Simulation summary

compound	symmetry	observed	theory	isochoric heat capacity (50 K) [J/(mol K)]	isochoric heat capacity (100 K) [J/(mol K)]	isochoric heat capacity (200 K) [J/(mol K)]	isochoric heat capacity (298 K) [J/(mol K)]	isochoric heat capacity (600 K) [J/(mol K)]	isochoric heat capacity (1000 K) [J/(mol K)]
RbSmTe<sub>2</sub>	#166	-	r2SCAN+rVV10	59.2	86.0	96.0	98.0	99.2	99.6
Be<sub>3</sub>Cd<sub>4</sub>O<sub>12</sub>Si<sub>3</sub>Te	#218	-	r²SCAN	80	172	299	384	504	545
Ca<sub>4</sub>O<sub>9</sub>Ta<sub>2</sub>	#14	-	r²SCAN	44	126	238	294	350	364
CsH<sub>2</sub>PO<sub>3</sub> (cesium dihydrogen phosphite)	#14	-	r²SCAN	43.4	64.4	84.0	100.1	133.7	152.6
BeCuGaSe<sub>3</sub>	#8	-	r²SCAN	40.8	84.0	121.8	135.0	145.8	148.2
La<sub>2</sub>MnS<sub>6</sub>Zr	#14	-	r²SCAN	67	147	213	231	245	248
GeMnO<sub>4</sub>	#65	-	r2SCAN+U	4.8	27.0	73.2	102.0	134.4	144.0
In<sub>2</sub>LaPd	#63	-	r²SCAN	52.4	82.8	95.2	97.6	99.2	99.6
VO<sub>2</sub> (vanadium(IV) oxide)	#2	V2O4 (P21/c): heat capacity 115.4 J/(mol K) (298.15 K)	r2SCAN+U	5.1	18.0	41.1	54.3	68.4	72.3
P<sub>2</sub>Rb<sub>2</sub>Ti	#72	-	r2SCAN+rVV10	51.5	81.5	107.0	115.5	122.0	124.0
CNi<sub>2</sub>Ta<sub>4</sub>	#227	-	r²SCAN	44.1	100.8	138.6	153.3	168.0	172.2
wurtz-stannite Ag<sub>2</sub>CdS<sub>4</sub>Si	-	-	r²SCAN	67.2	112.8	160.0	178.4	193.6	197.6
Er<sub>2</sub>MgSe<sub>4</sub>	#227	-	r2SCAN+rVV10	63.7	122.5	157.5	166.6	172.2	173.6
Cl<sub>5</sub>La<sub>2</sub>	#11	-	r2SCAN+rVV10	55.3	117.6	156.1	165.9	172.2	173.6
tetragonal lanthanum iron arsenide oxide (LaFeAsO)	-	-	r²SCAN	23.6	53.6	80.8	90.0	97.2	98.8
Zr2TiNi4Sb4	I-42m	-	r²SCAN	62	163	236	256	270	273
zinc-blende magnesium sulphide (MgS)	-	MgS (Fm-3m): heat capacity 45.6 J/(mol K) (298.15 K, evaluated compilation)	r²SCAN	8.0	21.2	37.6	43.6	48.2	49.2
La<sub>2</sub>O<sub>4</sub>	#12	-	r²SCAN	21.6	60.6	106.8	124.8	142.2	147.0
defect chalcopyrite zinc aluminum telluride (ZnAl2Te4)	-	-	r2SCAN+rVV10	69.3	114.8	151.9	163.1	171.5	173.6
Br<sub>3</sub>ClFr<sub>4</sub>	#221	-	r2SCAN+rVV10	156.0	186.4	196.0	197.6	199.2	199.2
CuSiTi	#62	-	r²SCAN	9.6	32.4	57.0	65.7	72.3	73.8
BeSiAsP	Cc	-	r²SCAN	10.4	30.8	61.6	78.0	93.2	97.2
BaNd<sub>2</sub>O<sub>7</sub>Sc<sub>2</sub>	#136	-	r²SCAN	43	112	204	246	283	293
Ga<sub>4</sub>HfV<sub>2</sub>	#139	-	r²SCAN	39.9	100.8	149.1	162.4	171.5	173.6